HSE run on Ca3Zr2O7 (calcium zirconium oxide) [Cmcm, #63] finished: calculated smallest valence-to-conduction band separation at the same k-point = 5.05 eV
HSE run on Dy3GaS6 [Cmc21] (remark: 4f levels left out) finished: calculated smallest valence-to-conduction band separation at the same k-point = 3.07 eV [experiment: band gap = 2.8 eV (powder, optical absorption edge)]
HSE run on cubic perovskite KZnF3 finished: calculated smallest valence-to-conduction band separation at the same k-point = 7.86 eV
HSE run on CdGaCl4 (cadmium gallium chloride) [P-1, #2] finished: calculated smallest valence-to-conduction band separation at the same k-point = 3.97 eV, calculated Eg^SOC = 3.69 eV
HSE run on Be3Ga2Si6O18 [C2, #5] finished: calculated smallest valence-to-conduction band separation at the same k-point = 6.70 eV
HSE run on RbHoO2 (rubidium holmium oxide) [R-3m, #166] (remark: 4f levels left out) finished: calculated smallest valence-to-conduction band separation at the same k-point = 5.30 eV
r2SCAN+U+rVV10 run on CsSrVI6 [C2] finished: calculated smallest valence-to-conduction band separation at the same k-point = 1.17 eV, calculated Eg^SOC = 0.95 eV
HSE run on C13H9Cl2NO3S [P-1, #2] finished: calculated smallest valence-to-conduction band separation at the same k-point = 4.60 eV, calculated Eg^SOC = 4.53 eV